Simulation summary

Formula  Space group  Case  Functional  Result  experiment
SrCoO3 (strontium cobalt oxide)  R-3m, No. 166  -  r²SCAN+U  states at Fermi level 0.24 per eV per atom; unenhanced Sommerfeld coefficient 2.85 mJ/(mol K²); density 5.76 g/cm³  SrCoO3 (Pm-3m): Sommerfeld coefficient 45.7 mJ/(mol K²) (from the heat capacity, on a polycrystal); SrCoO3 (perovskite, Pm-3m): density 5.605 g/cm³ (from unit-cell volume)
Ba2SiSe2S2  P2_1/m, No. 11  temperature: 300  PET-OMAD, anharmonic (SCPH), at 300 K, on a structure that the potential relaxed and DFT didn't  volume at 300 K by SCPH in a learned potential 28.37 Å³ per atom; vibrational entropy at 300 K by SCPH in a learned potential 261.8 J/(mol K)  -
Ca-Cu-Al compound Ca3Cu2Al4  C2/m, No. 12  -  r²SCAN  energy above hull 78 meV/atom; cohesive energy 3.40 eV/atom; states at Fermi level 0.46 per eV per atom; unenhanced Sommerfeld coefficient 9.81 mJ/(mol K²); density 3.00 g/cm³  -
Li-Pt-Ga compound LiPtGa2  Fm-3m, No. 225  -  PET-OMAD-S (machine-learned potential)  lowest optical phonon at the zone centre (negative if imaginary) 137.7 cm⁻¹; mean linear thermal expansion coefficient at 300 K 15.90 10⁻⁶/K; mean Grüneisen parameter at 300 K 1.950; heat capacity at constant pressure at 300 K 94.76 J/(mol K); entropy at 298.15 K 136.80 J/(mol K)  -
Eu2AgGa7  P-4m2  -  r²SCAN  energy above hull 0.0 meV/atom; cohesive energy 3.20 eV/atom; states at Fermi level 0.33 per eV per atom; unenhanced Sommerfeld coefficient 7.8 mJ/(mol K²); density 7.41 g/cm³  -
NiTe2Se2  C2/m  -  r²SCAN+rVV10  energy above hull 107 meV/atom; cohesive energy 3.17 eV/atom; states at Fermi level 0.42 per eV per atom; unenhanced Sommerfeld coefficient 5.00 mJ/(mol K²); density 6.19 g/cm³; formation energy with spin-orbit coupling -0.099 eV/atom  -
Fe2Sb3  R-3c  (10-11) surface, 7.8 Å film  PBEsol+DMFT  electronic heat capacity coefficient γ 53.55 mJ/(mol K²)  -
SrVS3 (strontium vanadium sulfide)  Cmc2_1, No. 36  -  PBEsol+DMFT  electronic heat capacity coefficient γ 23.000 mJ/(mol K²)  -